DFT results

Compound, Space group, System, Theory, Remark, Result, experiment
MgAl2VO6, P1, -, r2SCAN+U, -, m_e* at 6° from a 3.3 mₑ; effective mass m_n* for electrons 16° away from [011] 15 mₑ; effective mass m_n* for electrons 23° away from [01−1] 21 mₑ, -
V5RuGe2, No. 115, -, PET-OMAD-S (machine-learned potential), -, lowest ω_opt(Γ) (< 0 if imaginary) 140.3 cm⁻¹, -
Zn0.867Mg0.133O, P63mc, random alloy, r²SCAN, -, heat of formation -1.8 eV atom⁻¹, -
CsAs3O8, No. 15, hole transport, HSE06 + SOC, -, Seebeck coefficient at 600 K and a carrier concentration of 1e+18 cm⁻³ 703 μV K⁻¹; Seebeck coefficient at 600 K and a carrier concentration of 1e+19 cm⁻³ 505 μV K⁻¹; Seebeck coefficient at 600 K and a carrier concentration of 1e+20 cm⁻³ 307 μV K⁻¹; Seebeck coefficient at 600 K and a carrier concentration of 1e+21 cm⁻³ 113 μV K⁻¹, -
La7Pt2Au2, Imm2, -, r²SCAN, -, heat of formation -0.8 eV atom⁻¹, -
CdBeSe2, No. 33, -, r²SCAN, -, stiffness matrix element C11 98.4 GPa; stiffness matrix element C12 48.4 GPa; stiffness matrix element C13 34.7 GPa; stiffness matrix element C22 107 GPa; stiffness matrix element C23 41.2 GPa; stiffness matrix element C33 122 GPa, -
MnRhGe, No. 194, -, r²SCAN, -, V/N 14 Å³ per atom, MnRhGe (Ima2): volume = 14.71 Å³/atom (diffraction)
PaPdGa4Sn, No. 123, -, r²SCAN, -, modulus of elasticity in shear 53 GPa; modulus of elasticity 135 GPa, -
Zr2Pt2Al, No. 127, -, r²SCAN, -, interband part of Im ε(ω) at a photon energy of 0.5 eV 58; interband part of Im ε(ω) at a photon energy of 0.75 eV 31; interband part of Im ε(ω) at a photon energy of 1 eV 47; interband part of Im ε(ω) at a photon energy of 1.25 eV 32; interband part of Im ε(ω) at a photon energy of 1.5 eV 26; interband part of Im ε(ω) at a photon energy of 2 eV 18, -
Sc2Pd5Ag, Pbam, -, "r2SCAN, from the optical spectrum", -, free-carrier plasma frequency ω_p 4.13 eV, -
ZrNb5C5, No. 12, -, r²SCAN, -, optical absorption per unit volume of a small spherical particle in water between 400 and 700 nm 13 μm²/μm³; optical absorption per unit volume of a small spherical particle in water between 700 and 1350 nm 5.2 μm²/μm³, -
Rb2MgAt4, I4/mmm, -, r2SCAN+rVV10, -, V/N 46 Å³ per atom, -
Pnma CaMnO3(010) on P63mc GaN(11-20), -, -, r2SCAN+rVV10 with HSE06 band edges, -, valence band lineup (CaMnO3 measured from GaN) -0.84 eV; conduction band lineup (CaMnO3 measured from GaN) -2.13 eV, -
La2IrAg, No. 11, "La vacancy hopping, path: the easiest that leads in all three directions", r2SCAN on a learned potential's paths, -, migration energy for three-dimensional diffusion 1.60 eV, -
SrMnPb, No. 129, -, GGA-PBEsol, not the ground state; doubtful, magnetocrystalline anisotropy energy (positive for an easy axis) -0.033 meV/atom; magnetocrystalline anisotropy energy density (positive for an easy axis) -0.190 MJ/m³, -
AgCuP2O6, No. 15, -, r²SCAN, -, effective mass m_n* for electrons 23° away from [101] 0.50 mₑ; electron effective mass along b 0.68 mₑ; effective mass m_n* for electrons 21° away from [10−1] 0.85 mₑ, -